Task: estimate the r²SCAN result for double perovskite Sr2NdSbO6 (absolute temperature 600 K).
Answer: 100 × F_cubic/F_harmonic at classical thermal displacements 21, percent 4-phonon contribution to τ⁻¹ of heat-carrying phonons 20 and 100 × κC/(κP + κC) 36

Q: What does r²SCAN give for Ba2Pd4Ge3Sb (P-4m2)?
A: The average Bader charge of Ba is 1.28 e, the average Bader charge of Pd is -0.61 e, the average Bader charge of Ge is -0.03 e and the average Bader charge of Sb is -0.04 e.

Task: estimate the PET-OMat-S+D3(BJ) (machine-learned potential) result for TeSe2 (C2) (-2% uniaxial strain along [010]) (remark: doubtful: it relaxed to a cell whose proportions differ from the given one's by over 8%).
Answer: lowest optical-branch frequency at the BZ center (negative for an imaginary mode) 72.56 cm⁻¹

Task: estimate the HSE06 + spin-orbit coupling result for a Ge/AlAsP (P fraction 0.625) heterostructure on Ge(110) (remark: this method failed a lab check: barrier for electrons).
Answer: conduction band offset of the second layer with respect to the first layer -0.166 eV

Q: What does r2SCAN+rVV10 give for ordered Sr0.5Ca0.5PbCl4 (P2/m)?
A: The average Bader charge of Sr is 1.64 e, the average Bader charge of Ca is 1.61 e, the average Bader charge of Pb is 1.36 e and the average Bader charge of Cl is -0.75 e.

Task: estimate the r2SCAN+rVV10 result for the (0 1 0) surface plane of Co2ZnGa4Ge (P2) (spin-unpolarized).
Answer: surface energy σ 1.38 J/m²

Q: What does r²SCAN give for LaRh2Ga2 (P4/nmm)?
A: The resistivity ρ at 300 K is 70.0 μΩ·cm.

Task: estimate the r2SCAN+rVV10 with HSE06 band edges result for Pd(100)/BaO2(001) (remark: this method failed a lab check: a barrier's change between two metals on one substrate).
Answer: n-type Schottky barrier height 1.95 eV and p-type Schottky barrier height 1.90 eV

Q: What does r2SCAN+rVV10 give for C12H8CuI2N2O4 (P21/c)?
A: The average Bader charge of N is -1.32 e, the average Bader charge of H is 0.11 e, the average Bader charge of Cu is 1.16 e, the average Bader charge of C is 0.46 e, the average Bader charge of O is -1.22 e and the average Bader charge of I is 0.00 e.

Task: estimate the HSE result for ordered GaP0.25As0.5Sb0.25 (I-4) (under uniaxial strain of -3% in the [110] direction).
Answer: lowest optical-branch frequency at the BZ center (negative for an imaginary mode) 77.72 cm⁻¹

Q: What does r2SCAN + spin-orbit coupling give for Fe8Al2Si (C2/m)?
A: The spin magnetization is 1.73 T.

Q: What does r2SCAN+rVV10 give for Ba2BiFeS5 (Pnma)?
A: The largest sphere-integrated spin magnetisation is 3.47 μ_B and the min E(other magnetic orders) − min E(altermagnetic orders) is -12 meV per magnetic atom.
In experiments on it, the ordered moment is 3.78 μB (orthorhombic Pnma, for Fe, neutron powder diffraction).

Task: estimate the r²SCAN result for Ti4MoIr3 (I4/mmm).
Answer: compression modulus 231 GPa

Q: What does PET-OMat-S (machine-learned potential) give for CaAs (P-62m)?
A: The volume per atom is 26.9 Å³/atom.
As measured, it has a volume of 26.39 Å³/atom (diffraction).

Q: What does r2SCAN+rVV10 give for C6H8MnN8O4 (Pnnm) (remark: elastically unstable)?
A: The crystallographic density Dx is 1.83 g/cc.

Q: What does r2SCAN+rVV10 give for PuBr2Cl4 (C2/m)?
A: The formation energy from the elements is -1.46 eV atom⁻¹.

Q: What does HSE give for TaWRu4Pt2 (C2/m)?
A: The calculated Eg is 0.00 eV.

Task: estimate the r2SCAN+rVV10 result for Se2Br (C2/m).
Answer: hull distance 23 meV per atom, energy of cohesion 2.34 eV atom⁻¹ and crystallographic density Dx 4.74 g/cc

Task: estimate the r2SCAN+rVV10 result for zirconium tetrachloride (P2/c) (absolute temperature 300 K).
Answer: frequency ω at which the normalized cumulative κL of 100 nm grains reaches 50% 33 cm⁻¹ and frequency ω at which the normalized cumulative κL of 100 nm grains reaches 90% 148 cm⁻¹

Task: estimate the r²SCAN result for Zr2TeSe2 (C2/c).
Answer: resistivity × MFP, worst axis 34.5 ×10⁻¹⁶ Ω m²

Task: estimate the r²SCAN result for AgBiCuO4 (Imma).
Answer: crystallographic density Dx 7.72 g/cc

Q: What does r2SCAN+rVV10 give for the (0 0 1) surface plane of Cu4HfTe4 (I-42m) (Cu termination above 2 Te)?
A: The Δz of surface Cu (positive away from the slab center) is -0.24 Å.

Q: What does r²SCAN give for SmHS (P-6m2)?
A: The electron DOS effective mass is 0.32 m_e, the CB effective density of states at 300 K is 4.5e+18 cm^-3, the energy separation to the next conduction band is 2.09 eV, the mh* is 0.28 m_e, the hole density-of-states effective mass is 0.36 m_e and the effective density of states at the valence band edge at 300 K is 5.4e+18 cm^-3.

Task: estimate the r²SCAN result for Ca3PtN (Pnma) (remark: metallic, and in good metals electrons carry most of the heat).
Answer: Pugh's ratio B/G 2.07, longitudinal sound velocity 4.55 km s⁻¹, sound velocity vT (shear mode) 2.46 km s⁻¹, average speed of sound 2.75 km s⁻¹, characteristic Debye temperature Θ 296 K and glass limit of κ_lat 0.69 W/m·K